Computed values

According to r²SCAN+rVV10, tetragonal LiTbCl4 (space group No. 88) has a formation energy of -2.51 eV per atom.

At the WC level, sphalerite zinc telluride (+1% (001) biaxial strain) shows a hole mass (harmonic mean over directions) of 0.174 m_e. In the lab, unstrained ZnTe (zincblende, F-43m) shows a hole mass of 0.6 m_e.

According to PBE, Pr2CdZn2 (space group Immm) (remark: 4f moments left out) has a net magnetic moment of 0.00 μB per atom.

At the PET-OMAD-S (machine-learned potential) level, tetragonal germanium dioxide (space group No. 136) (lattice parameters set to OsO2 values) (remark: without LO-TO splitting) shows a highest zone-center phonon frequency of 683 cm⁻¹. As measured, unstrained GeO2 (rutile, P42/mnm) has a highest zone-centre phonon of 870 cm⁻¹ (single crystal, nonpolarized backscattering Raman).

At the HSE06 level, rhombohedral GaSiSe (space group No. 166) shows a computed least direct gap of 1.93 eV.

At the r2SCAN level, triclinic SnWO3F2 (space group No. 1) shows a formation energy of -2.31 eV per atom.

At the r²SCAN+U level, Ni(VO)2(PO4)2 (space group P21/c) shows a density of 3.77 g/cm³ and an energy above competing phases of -28 meV/atom.

According to r2SCAN, tetragonal NbMo2 (space group No. 139) has a bulk modulus of 240 GPa.

According to PBEsol, orthorhombic BaSn (space group No. 63) has a transverse speed of sound in a polycrystal of 1.714 km/s and an elastic Debye temperature of 169.0 K.

According to r2SCAN, NpPt2Ge2 (space group P21/c) has a largest atomic moment of 3.76 μB, a magnetisation of 0.00 T, a size of the spin polarisation at Fermi level of 0.0 % and a lead of parallel spins over the best other order of -14 meV per magnetic atom.

At the PBEsol level, NiSi3P4 (space group I-42m) (-1% biaxial strain in the (001) plane) shows an energy relative to the unstrained cell of 1.933 meV/atom and a mean in-plane stress, positive in tension of -1.766 GPa.

According to a calculation of effective masses (r²SCAN on HSE06's structure, without spin-orbit coupling), trigonal ordered MgGa1.5Al0.5N2 (space group No. 156) has a mean hole mass in r2SCAN of 0.61 mₑ, a density-of-states mass of the electrons of 1.00 mₑ, an electron mass in the lightest direction of 0.48 mₑ, an electron mass in the heaviest direction of 0.48 mₑ, an electrons' distance to the next band at their edge of 0.94 eV and a density-of-states mass of the holes of 3.93 mₑ.